DFT results

Crystal, Space group, Method, Volume [Å³/atom], experiment
B1 MgO, -, PET-MAD-S 1.6 (machine-learned potential), 9.3, volume 9.34 Å³/atom (diffraction)
ZrCl4, #13, r2SCAN+rVV10, 27.2, volume 27.82 Å³/atom (diffraction)
NiFe2VO6, #5, DFT (r2SCAN), 9.8, -
Ta3WS8, #160, r2SCAN+rVV10, 19.1, -